Computed values

1. Co3(C2O4)(SeO3)2 (No. 12): r²SCAN+rVV10 shear modulus 31 GPa, Young's modulus 82 GPa
2. NiMn2TiO6 (No. 146): r²SCAN+U shear modulus 95 GPa, Young's modulus 246 GPa
3. Sc2MoGe2 (No. 127), no spin: r2SCAN shear modulus 80.9 GPa, Young's modulus 200 GPa
4. ordered Ba0.5Ca0.5Rh2 (No. 216): r2SCAN shear modulus 33.0 GPa, Young's modulus 90.4 GPa, Poisson ratio 0.37, density 8.60 g/cm³, hydrostatic bulk modulus 117 GPa, universal anisotropy index 0.04
5. Tm2Si2O7 (C2/m): r2SCAN shear modulus 69.7 GPa, Young's modulus 183 GPa, Poisson ratio 0.31, density 6.08 g/cm³, hydrostatic bulk modulus 156 GPa, universal anisotropy index 1.2 [measured: density 5.82 g/cm³ (type C (monoclinic), powder, 293 K, pycnometer)]
6. HfVF6 (Fm-3m): r²SCAN+U shear modulus 35.5 GPa, Young's modulus 93.2 GPa, Poisson ratio 0.31, density 4.22 g/cm³, hydrostatic bulk modulus 83.2 GPa, universal anisotropy index 7.2
7. SrLaNiRuO6 (No. 7): r²SCAN+U shear modulus 71.2 GPa, Young's modulus 186 GPa, Poisson ratio 0.31, density 6.58 g/cm³, hydrostatic bulk modulus 160 GPa, universal anisotropy index 0.08
8. Mg5CuAg4 (No. 123): r2SCAN shear modulus 33.9 GPa, Young's modulus 87.9 GPa, Poisson ratio 0.30, density 5.87 g/cm³, hydrostatic bulk modulus 72.2 GPa, universal anisotropy index 2.4
9. Cu4Te5O12Cl4 (No. 85): r2SCAN shear modulus 20.8 GPa, Young's modulus 54.7 GPa, Poisson ratio 0.32, density 4.91 g/cm³, hydrostatic bulk modulus 45.9 GPa, universal anisotropy index 0.83
10. Pr7Pt3 (No. 186): r2SCAN shear modulus 16.4 GPa, Young's modulus 44.8 GPa, Poisson ratio 0.36, density 8.77 g/cm³, hydrostatic bulk modulus 53.2 GPa, universal anisotropy index 0.07
11. La2Rh3AlSi4 (P-4m2): r2SCAN shear modulus 48.7 GPa, Young's modulus 131 GPa, Poisson ratio 0.34, density 6.71 g/cm³, hydrostatic bulk modulus 136 GPa, universal anisotropy index 0.66
12. Sr2P2Se6 (No. 14): r²SCAN+rVV10 shear modulus 16 GPa, Young's modulus 42 GPa
13. Al2VTe4 (No. 164): r²SCAN+rVV10 shear modulus 17 GPa, Young's modulus 44 GPa
14. La2Y2O (No. 123): r²SCAN+rVV10 shear modulus 38 GPa, Young's modulus 94 GPa
15. NdP5O14 (No. 14): r2SCAN shear modulus 37.6 GPa, Young's modulus 92.5 GPa, Poisson ratio 0.23, density 3.35 g/cm³, hydrostatic bulk modulus 54.6 GPa, universal anisotropy index 0.51 [measured: density 3.408 g/cm³ (single crystal)]
16. SrPb3Fe4O4(BO3)4 (No. 6): r²SCAN+U+rVV10 shear modulus 50 GPa, Young's modulus 129 GPa
17. C8H4O4Sn (C2): r²SCAN+rVV10 shear modulus 8.4 GPa, Young's modulus 21.8 GPa, Poisson ratio 0.29, density 2.50 g/cm³, hydrostatic bulk modulus 15.6 GPa, universal anisotropy index 2.2
18. ErCoGa5 (No. 123): r2SCAN shear modulus 62.5 GPa, Young's modulus 155 GPa, Poisson ratio 0.24, density 8.19 g/cm³, hydrostatic bulk modulus 99.2 GPa, universal anisotropy index 0.08
19. Ni2(TeO3)F2 (No. 62): r²SCAN+U shear modulus 53 GPa, Young's modulus 133 GPa
20. Ge5Se6 (No. 12): r2SCAN shear modulus 22.8 GPa, Young's modulus 57.1 GPa, Poisson ratio 0.25, density 5.54 g/cm³, hydrostatic bulk modulus 37.6 GPa, universal anisotropy index 0.55
21. La5RuGa2 (Pbam): r2SCAN shear modulus 17.0 GPa, Young's modulus 45.5 GPa, Poisson ratio 0.34, density 6.60 g/cm³, hydrostatic bulk modulus 45.9 GPa, universal anisotropy index 0.39
22. Li2Tl2GeTe4 (C222): r²SCAN+rVV10 shear modulus 5 GPa, Young's modulus 12 GPa
23. wurtzite BeTe: r2SCAN shear modulus 42.4 GPa, Young's modulus 103 GPa, Poisson ratio 0.21, density 5.01 g/cm³, hydrostatic bulk modulus 58.9 GPa, universal anisotropy index 0.18 [measured: BeTe (zinc blende (B3), F-43m): bulk modulus 66.8 GPa (powder, 300 K); BeTe (zincblende, F-43m): density 5.09 g/cm³ (calculated density)]
24. HoAu2Si2 (I4/mmm): r2SCAN shear modulus 47.3 GPa, Young's modulus 127 GPa, Poisson ratio 0.34, density 11.2 g/cm³, hydrostatic bulk modulus 128 GPa, universal anisotropy index 0.58
25. FeRuIr4 (Pmmm): r2SCAN shear modulus 179 GPa, Young's modulus 454 GPa, Poisson ratio 0.27, density 18.6 g/cm³, hydrostatic bulk modulus 323 GPa, universal anisotropy index 0.50
26. Ca3PtGa3Si2 (No. 189): r2SCAN shear modulus 51.9 GPa, Young's modulus 127 GPa, Poisson ratio 0.22, density 5.43 g/cm³, hydrostatic bulk modulus 74.7 GPa, universal anisotropy index 0.29
27. Sc3ZrZn4 (P4/mmm): r2SCAN shear modulus 50.2 GPa, Young's modulus 127 GPa, Poisson ratio 0.26, density 5.49 g/cm³, hydrostatic bulk modulus 89.1 GPa, universal anisotropy index 1.5
28. Ba3AlHO4 (Pnma): r2SCAN shear modulus 36.9 GPa, Young's modulus 94.5 GPa, Poisson ratio 0.28, density 5.39 g/cm³, hydrostatic bulk modulus 71.1 GPa, universal anisotropy index 0.17
29. CsLi2Au4 (No. 123): PBEsol shear modulus 17 GPa, Young's modulus 47 GPa
30. La2O2(O2) (No. 12): r2SCAN shear modulus 50.9 GPa, Young's modulus 135 GPa, Poisson ratio 0.32, density 6.23 g/cm³, hydrostatic bulk modulus 123 GPa, universal anisotropy index 0.71
31. Mn3Po2Te (No. 59): r²SCAN+rVV10 shear modulus 13 GPa, Young's modulus 32 GPa
32. La3PdAg3 (No. 44): r2SCAN shear modulus 11.3 GPa, Young's modulus 31.7 GPa, Poisson ratio 0.40, density 7.51 g/cm³, hydrostatic bulk modulus 51.0 GPa, universal anisotropy index 1.6